formula & space group & case & theory & cell volume per atom [Å³/atom] & observed \\
\hline
LuFrS2 & P63/mmc & - & r2SCAN+D3(BJ) & 28.1 & - \\
Ni3Co4 & Immm & - & DFT (r2SCAN) & 10.6 & - \\
Al4Cu2Co & R-3m & - & DFT (r2SCAN) & 13.3 & - \\
Zr2TaTe6 & C2/m & - & DFT (r2SCAN) & 31.0 & - \\
Fe3Si4 & C2/m & - & SevenNet-l3i5 (machine-learned potential) & 12.5 & - \\
ordered Rb0.5K0.5BaP & P-4m2 & 1 + 1 superlattice & hybrid DFT (HSE06) & 38.1 & - \\
UNiNaSe3 & Cmcm & - & DFT (r2SCAN) & 23.8 & - \\
Mo2W & P-1 & - & DFT (r2SCAN) & 15.8 & - \\
CrNaRb2O4 & P21 & - & r2SCAN+U & 17.4 & - \\
ZrH2Cl3 & P63/mmc & - & r2SCAN+rVV10 & 22.2 & - \\
InLa2CaO & P4/mmm & - & r2SCAN+rVV10 & 25.0 & - \\
InAgSeS & Pc & 2 + 2 superlattice & DFT (PBEsol) & 25.7 & - \\
TiYN2 & R-3m & - & DFT (r2SCAN) & 11.7 & - \\
FeSbO4 & I41md & - & DFT (PBEsol) & 11.0 & - \\
ordered Ta2.5Nb2.5Ir & C2/m & - & DFT (r2SCAN) & 17.2 & - \\
gray As & R-3m & +4.5% uniaxial strain along [11-20] & HSE06+D3(BJ) & 20.5 & unstrained As (R-3m): volume 21.33 Å³/atom (78 K, diffraction) \\